formula & symmetry & case & method & remark & result & experiment \\
\hline
AgDyTe2 & P-421m & - & r²SCAN & - & refractive index for light polarized perpendicular to the c axis 3.196; refractive index for light polarized along the c axis 3.062 & - \\
BaO6SnTi2 & P4/mmm & - & r²SCAN & - & median ħω of optical transitions 5.597 eV & - \\
Au3PdZn4 & Pmma & - & r²SCAN & - & theoretical band-gap energy (incl. SOC) 0.00 eV & - \\
Ba4O12Pt3Y & C2/m & - & r²SCAN & - & O 2p PDOS per atom integrated over occupied states 5.0; barycentre of the filled part of the O 2p band referenced to the Fermi energy -2.97 eV & - \\
O6Sn2Zr & P42/mnm & - & DD-RSH-CAM with spin-orbit coupling & - & theoretical band gap E_g 5.50 eV & - \\
CaCu5Si2 & Immm & - & r²SCAN & - & bulk resistivity times mean free path along the axis where the product is largest 12.3 ×10⁻¹⁶ Ω m² & - \\
NaLuSe2 & R-3m & - & PBEsol & - & elastic stiffness c33 63.10 GPa; elastic stiffness c44 25.01 GPa; VRH Poisson's ratio 0.230; v_L (polycrystal) 3.636 km s⁻¹; S-wave velocity of the polycrystalline material 2.153 km s⁻¹; Debye temperature (elastic) 245.9 K & - \\
GePtSe(010) & Pca21 & - & the study of adsorption in HSE06 (starting from r²SCAN+rVV10's structures) & - & hybrid-DFT (HSE06) adsorption energy for *O 1.99 eV; hybrid-DFT (HSE06) adsorption energy for *S 0.88 eV; oxygen adsorption energy minus sulfur adsorption energy with the HSE06 hybrid functional 1.10 eV & - \\
HfPSe & P4/nmm & - & r²SCAN+rVV10 & - & reflection dip wavelength λ_dip 510 nm; R_min at the reflectivity dip 30 % & - \\
LaP5 (lanthanum pentaphosphide) & P21/m & conduction electrons & HSE06+SOC & - & thermoelectric power at 900 K and a carrier density of 1e+18 cm⁻³ -132 μV/K; thermoelectric power at 900 K and a carrier density of 1e+19 cm⁻³ -372 μV/K; thermoelectric power at 900 K and a carrier density of 1e+20 cm⁻³ -244 μV/K; thermoelectric power at 900 K and a carrier density of 1e+21 cm⁻³ -85 μV/K & - \\
BeSiP2 & I-42d & Li on Be's site, in the growth that favours it most & r²SCAN with HSE06 band edges & - & formation energy in the 0 charge state with the Fermi level at the valence band maximum 1.84 eV; formation energy in the -1 charge state with the Fermi level at the valence band maximum 1.94 eV & - \\
half-Heusler HoNiSb(100)/orthorhombic RuAs2(101) interface & - & - & r²SCAN+rVV10 & - & interface separation energy 2.41 J m-2; shortest distance across the interface 2.37 Å; interfacial dipole -1.31 eV & - \\
K3LuO7Si2 & P63/mmc & - & r²SCAN & - & ∂E_g/∂p 18.6 meV/GPa; theoretical band-gap deformation potential dE_g/d ln V -1.95 eV; theoretical a_V (lowest direct gap) -1.95 eV; modulus of hydrostatic compression 105 GPa & - \\
PtCu3Ag2 & P-3m1 & - & LDA & - & theoretical band gap E_g 0.00 eV & - \\
Al4CaS7(101) & Pmn21 & - & r²SCAN & - & γ_surf 0.47 J m-2 & - \\
Bi2CuO4 (copper bismuth oxide) & P4/ncc & - & HSE06 & - & magnitude of the largest Cu magnetic moment within atomic spheres 0.70 μB & ordered moment = 0.63 μB (for Cu, very low temperature) \\
CdO (cadmium oxide) & R3m & - & LDA & doubtful: it includes the strain energy of another functional's geometry & ΔE_f -1.20 eV atom⁻¹ & CdO (monteponite, Fm-3m): formation enthalpy = -61.7 kcal/mol (298 K) \\
Ni2In-type Mg2Sn & P63/mmc & - & r²SCAN+rVV10 & - & atomic volume 23.4 Å3/atom & Mg2Sn (Fm-3m): volume = 25.73 Å³/atom (diffraction) \\
beta-potassium hexafluoroaluminate & - & - & RPBE & - & atomic volume 17.4 Å3/atom & - \\
Mo3O14P2Pb & P21/m & - & r²SCAN+U & - & distance to the convex hull 5 meV atom⁻¹; ρ 4.86 g/cm3; formation enthalpy with spin-orbit coupling -2.115 eV atom⁻¹ & - \\
FeSb2Se4 & P-1 & As substituting for Se (site 2 of 4), 1 in 16 & PBEsol & not the ground state & unit cell dimension a 3.851 Å; lattice constant b 6.549 Å; length of lattice vector c 13.56 Å; mean shortest interatomic distance from the doping site 2.383 Å; change in average atomic volume -0.967 % & - \\
PdTa & P4/nmm & under biaxial strain of -1.5% in the (001) plane & HISS & - & theoretical band gap E_g 0.00 eV & - \\
trigonal lithium niobate & - & shear strain of +3.6% between the [0001] and [1-100] directions & r²SCAN & - & total energy per atom referenced to zero strain 2.522 meV atom⁻¹; tangential stress 2.130 GPa & - \\
hexagonal TiSe(10-10)/orthorhombic Rb2PtS2(011) interface & - & - & r²SCAN+rVV10 & - & shortest distance across the interface 3.34 Å; interfacial dipole 1.35 eV & - \\
Rb2O2 (rubidium peroxide) & Immm & - & r²SCAN & - & band gap E_g neglecting spin-orbit coupling (r2SCAN) 2.26 eV & - \\
Er6CoBr10 & P-1 & (001) surface, ending in Br over Br and Br, from the bulk band edges & r²SCAN+rVV10 & 4f levels left out & surface ionization potential (IP) 4.10 eV & - \\
HfZrO4 (HZO) & Pc & Ti incorporated on the Hf sublattice, ordered alloy phase & PBE0 & the host may rearrange around Ti_Hf(+2) & (2+/+) level relative to the valence band maximum 0.81 eV & - \\
hexagonal holmium trihydride & - & - & r²SCAN+SOC & The undoped crystal's own electrons and holes change the coefficient by 10 μV/K or more up to 10¹⁹ per cm³ at 300 K, up to 10¹⁹ at 600 K and up to 10²⁰ at 900 K, and the second set's often at heavier doping and lower temperature too. Those values hang on the gap, and on giving electrons and holes the same relaxation time. r2SCAN usually makes a gap too narrow. In the DFT code and without spin-orbit coupling, HSE06 gives these bands a gap of 0.18 eV & S (undoped, τ ∝ 1/DOS, 300 K) 41 μV/K; S (undoped, τ ∝ 1/DOS, 600 K) 38 μV/K; S (undoped, τ ∝ 1/DOS, 900 K) 34 μV/K & - \\
Al3Ni4Ti & I4/mmm & - & PBEsol & - & ΔE_f -0.65 eV atom⁻¹ & - \\
AgSe2Y & P-421m & - & rev-vdW-DF2 & - & harmonic average of the effective mass of holes over crystal directions 0.535 mₑ & - \\
15R-SiC & R3m & interstitial Li, in the growth that favours it most & r²SCAN with HSE06 band edges & - & defect formation energy E^f for a mid-gap Fermi level 1.29 eV & - \\
Mn2NiPt6 & Fmmm & - & r²SCAN & - & total magnetic moment per atom 0.00 μ_B/atom & - \\